crystal & symmetry & system & theory & remark & result & experiment \\
\hline
KInSnCl6 & P312 & - & r²SCAN+rVV10 & - & formation energy relative to the convex hull 38 meV per atom; cohesive energy 3.21 eV/atom; D$_{calc}$ 2.94 g/cm³; SOC-corrected formation energy -1.545 eV/atom & - \\
NbFe$_2$Ba$_3$O$_9$ & No. 164 & T = 300 K & r²SCAN+U & metallic, and in good metals electrons carry most of the heat; the lattice part leaves out scattering by electrons, so may be too high & κ$_L$ 4.1 W m⁻¹ K⁻¹; phonon thermal conductivity of the isotopically pure crystal 4.1 W m⁻¹ K⁻¹; lattice thermal conductivity at a crystallite size of 100 nm 3.4 W m⁻¹ K⁻¹; phonon thermal diffusivity 1.5 mm²/s; C$_V$ 2.67 MJ/(m³ K); heat-capacity-weighted anharmonic phonon linewidth as a percentage of frequency 4.8 & - \\
CoZr$_2$Si$_2$ & No. 12 & - & r2SCAN & - & Zr 4d PDOS per atom integrated over occupied states 3.2; band center ε_4d − E$_F$ of occupied Zr states -2.32 eV; Co 3d PDOS per atom integrated over occupied states 7.9; band center ε_3d − E$_F$ of occupied Co states -2.26 eV; Si 3p PDOS per atom integrated over occupied states 3.0; band center ε_3p − E$_F$ of occupied Si states -3.53 eV & - \\
MgFe2O4 & Imma & - & r²SCAN+rVV10 & in the model cell's axes, which needn't be the real crystal's & C$_{11}$ 304 GPa; C$_{12}$ 111 GPa; C$_{13}$ 137 GPa; C$_{33}$ 273 GPa; C$_{44}$ 97.9 GPa; C$_{66}$ 62.7 GPa & - \\
monoclinic GeP & - & lattice parameters and atomic positions from r2SCAN+rVV10 & RPA & - & formation energy per atom -0.03 eV/atom & formation enthalpy -21 kJ/mol (298.15 K) \\
MoYN$_3$ & No. 63 & - & r2SCAN & - & average on-site IFC (Y) 181 N/m; average on-site IFC (Mo) 631 N/m; average on-site IFC (N) 249 N/m & - \\
Co3InSnS2 & R-3m & N on S's site & r²SCAN with HSE06 band edges & - & (+/0) CTL above the VBM 0.23 eV; donor ionization energy (+/0) 0.49 eV; acceptor ionization energy (0/-) 0.47 eV; (0/-) CTL below the CBM 0.25 eV & - \\
Mg3BN3 & P4/mmm & +1% biaxial strain in the (001) plane & TASK & - & calculated band-gap energy 1.47 eV & - \\
ordered Mg$_{0.25}$Zn$_{0.75}$Se & No. 121 & - & r2SCAN & - & net magnetic moment μ 0.00 μB/atom & - \\
HfNi3 & Pm-3m & no spin & r2SCAN & - & formation energy per atom -0.47 eV/atom & HfNi3 (P63/mmc): formation enthalpy -200 kJ/mol \\
Zn2SnSe4 & I-4 & Sm on Zn's site, site 2a at 0 0 0 & r²SCAN+rVV10 with HSE06 band edges & - & N$_{unpaired}$ (excluding 4f, q = +1) 0.00; N$_{unpaired}$ (excluding 4f, q = 0) 1; N$_{unpaired}$ (excluding 4f, q = -1) 0.00 & - \\
InZnPS & No. 160 & - & r²SCAN shifted to the HSE06 gap & - & calculated optical absorption onset relative to E$_g$ 0.15 eV; direct absorption edge (α = 10 μm⁻¹) 3.28 eV; direct contribution to the absorption coefficient at 589 nm 1.5 per μm; ideal solar conversion efficiency of a 0.5 micron thick PV cell without phonon-assisted absorption 22.9 % & - \\
Cu$_4$RbSe$_3$ & No. 123 & - & r2SCAN & - & nearest-neighbour Cu–Se distance 2.41 Å; nearest-neighbour Rb–Se distance 3.53 Å & - \\
TaHfN$_3$ & No. 62 & - & r2SCAN & - & electron mass parallel to the c-axis 0.69 m₀; electron effective mass along [010] 0.82 m₀; a-axis electron effective mass 1.4 m₀ & - \\
Ti$_2$CrTe$_4$ & No. 12 & spin-parallel state & HSE06 & - & calculated band-gap energy 0.00 eV & - \\
V3Mo3Sn2 & R-3 & 2 + 2 superlattice & HSE06 & - & density of electronic states g(E) within roughly 0.4 eV on either side of the Fermi level 0.399 states/eV per atom & - \\